What is the atomic electron affinity of ytterbium (Yb)? It is zero or negative, since the atom doesn't bind an extra electron. Lithium (Li)'s atomic electron affinity is 0.62 eV.